First-principles data

1. monoclinic Tl3AgU2Te6 (C2/m): r²SCAN+rVV10 volume per atom 33.6 A^3/atom
2. CuAgO2 (I4122): SevenNet-0 (machine-learned potential) volume per atom 13.0 A^3/atom; vs observed: CuAgO2 (R-3m): volume 12.39 Å³/atom (diffraction)
3. Ca2Zn4S5Te (P3): PET-OMAD-S (machine-learned potential) volume per atom 23.8 A^3/atom
4. tetragonal Ti3V3C5N (P4/mmm): HSE volume per atom 9.2 A^3/atom
5. trigonal Y2Pd12As7 (P-3): r²SCAN volume per atom 16.9 A^3/atom
6. NiCu2In4 (R-3m), +3% biaxial strain in the (0001) plane: HSE volume per atom 20.1 A^3/atom
7. cubic ScMo2 (Fd-3m): r²SCAN volume per atom 18.1 A^3/atom
8. trigonal Rb3CaCd2F9 (P-3m1): r²SCAN volume per atom 17.3 A^3/atom
9. tetragonal Zr12TiZn3 (P4/mmm): r²SCAN volume per atom 20.9 A^3/atom
10. CuMnGaS3 (P1), spins parallel: r²SCAN volume per atom 19.8 A^3/atom
11. monoclinic Mg4WTe3O16 (C2), -3% biaxial strain in the (001) plane: GGA-PBEsol volume per atom 10.6 A^3/atom
12. BaZn2 (Imma): r²SCAN volume per atom 25.7 A^3/atom
13. carbon dioxide phase III, at 4 GPa: rev-vdW-DF2 volume per atom 11.5 A^3/atom; vs observed: CO2 (Pa-3) at ambient pressure: volume 14.82 Å³/atom (150 K, diffraction)
14. trigonal Li2TiF6 (lithium hexafluorotitanate) (P-31m): SevenNet-0 (machine-learned potential) volume per atom 10.7 A^3/atom; vs observed: Li2TiF6 (P42/mnm): volume 10.64 Å³/atom (diffraction)
15. rhombohedral TlAg2CeBr6 (R3): r²SCAN+U volume per atom 32.7 A^3/atom
16. monoclinic GeSn3O8 (C2/m): GGA-PBEsol volume per atom 11.5 A^3/atom